Experimental results

When Ca5MnSi9Pb9O33 (P-6, Z = 1, diffraction) is measured, the volume of the unit cell is 851.2 Å³.
When KCaBe2B2O6F (P-31c, 26 atoms per cell, 293 K, diffraction) is measured, the volume of the unit cell is 279.1 Å³.
Researchers measured KRb2InF6 (I4/m, Z = 2, 270 K, diffraction) and found that its volume of the unit cell is 375.2 Å³.
Researchers measured MgTe2 (Pa-3, 12 atoms per cell, diffraction) and found that its volume of the unit cell is 346.7 Å³.
Researchers measured CrH10C2N2O4 (P212121, Z = 4, 293 K, diffraction) and found that its volume of the unit cell is 706.1 Å³.
When KNaV2O6 (C2/c, Z = 4, 296 K, diffraction) is measured, the volume of the unit cell is 602.6 Å³.
When Li2GeO3 (Cmc21, Z = 4, diffraction) is measured, the volume of the unit cell is 255.7 Å³.
When CsB7H2O12 (C2/c, Z = 4, 296 K, diffraction) is measured, the volume of the unit cell is 1029 Å³.